Simulation summary

DFT (PBEsol) run on delafossite InAgO₂ [No. 166], +3.6% biaxial strain in the (0001) plane (remark: without LO-TO splitting) finished: highest zone-center phonon frequency = 584 cm-1; vs experimental value: unstrained InAgO2 (3-layer polytype, R-3m): highest zone-centre phonon 614 cm⁻¹ (powder, Raman)
DFT (PBEsol) run on ScGaN2 [R-3m], at 4 GPa (remark: without LO-TO splitting) finished: highest zone-center phonon frequency = 652 cm-1
PET-OMat-S (machine-learned potential) run on zirconium niobium molybdenum carbide ZrNbMoC₂ [No. 160] (remark: without LO-TO splitting) finished: highest zone-center phonon frequency = 607 cm-1
DFT (r2SCAN) run on delta′-NbN, +2% biaxial strain in the (0001) plane (remark: without LO-TO splitting) finished: highest zone-center phonon frequency = 643 cm-1
PET-OMAD-S (machine-learned potential) run on GeSi₃ [No. 156] (remark: without LO-TO splitting) finished: highest zone-center phonon frequency = 484 cm-1; vs experimental value: Si0.75Ge0.25 (diamond-type random alloy, Fd-3m): highest zone-centre phonon 502 cm⁻¹ (film, 300 K, Raman scattering)
DFT (PBEsol) run on GaAlSb2 [P-4m2] (remark: without LO-TO splitting) finished: highest zone-center phonon frequency = 325 cm-1
DFT (LDA) run on rock-salt NaCl (remark: doubtful; without LO-TO splitting) finished: highest zone-center phonon frequency = 202 cm-1; vs experimental value: NaCl (Fm-3m): highest zone-centre phonon 164 cm⁻¹ (film, far-infrared transmission)
AM05 run on hafnium tungsten oxide HfWO₄ [No. 123] (remark: without LO-TO splitting) finished: highest zone-center phonon frequency = 640 cm-1
hybrid DFT (HSE06) run on lanarkite-type Pb₂O₅Se (remark: without LO-TO splitting) finished: highest zone-center phonon frequency = 879 cm-1
PET-MAD-S 1.6 (machine-learned potential) run on TiPtAl2 [P3m1] (remark: without LO-TO splitting) finished: highest zone-center phonon frequency = 359 cm-1
DFT (r2SCAN) run on Sc₃IF₈ [No. 107] (remark: without LO-TO splitting) finished: highest zone-center phonon frequency = 624 cm-1
PET-MAD-S 1.6 (machine-learned potential) run on NbRu₂Ir intermetallic [No. 123] (remark: without LO-TO splitting) finished: highest zone-center phonon frequency = 197 cm-1